Calculated properties

Measurements on BaO (Fm-3m) find a thermal conductivity of 2.3 W/(m K) (300 K). We ran Boltzmann equation in r2SCAN on NiAs-type BaO [P63/mmc] and found that its r2SCAN BTE coherent share of κ_lat at 300 K is 4.22 %, its κL,max/κL,min at 300 K (r2SCAN, BTE) is 1.18, its smallest principal value of the lattice thermal conductivity tensor at 300 K from the Boltzmann transport equation with r²SCAN is 4.23 W m-1 K-1, its mean phonon Γ/ω at 300 K (r2SCAN BTE) is 4.20 % and its average κL (r2SCAN, 300 K) is 4.48 W m-1 K-1.
When Ga2GeN4Zn [Pmn21, No. 31] is calculated with Boltzmann equation in r2SCAN, the r2SCAN BTE coherent share of κ_lat at 300 K is 0.24 %, the κL,max/κL,min at 300 K (r2SCAN, BTE) is 1.09, the smallest principal value of the lattice thermal conductivity tensor at 300 K from the Boltzmann transport equation with r²SCAN is 89.44 W m-1 K-1, the mean phonon Γ/ω at 300 K (r2SCAN BTE) is 0.44 %, the orientation-averaged phonon thermal conductivity at 300 K from r²SCAN Boltzmann transport calculations is 93.07 W m-1 K-1 and the mean phonon thermal conductivity κph at 300 K and 20 nm grain size calculated with the r2SCAN functional is 9.6 W m-1 K-1.
We ran Boltzmann equation in r2SCAN+rVV10 on BeGa2GeN4 [I-4] and found that its r2SCAN BTE coherent share of κ_lat at 300 K is 0.12 %, its κL,max/κL,min at 300 K (r2SCAN, BTE) is 1.07, its smallest principal value of the lattice thermal conductivity tensor at 300 K from the Boltzmann transport equation with r²SCAN is 74.17 W m-1 K-1, its mean phonon Γ/ω at 300 K (r2SCAN BTE) is 0.26 % and its average lattice thermal conductivity at 300 K (r2SCAN+rVV10) is 77.6 W m-1 K-1.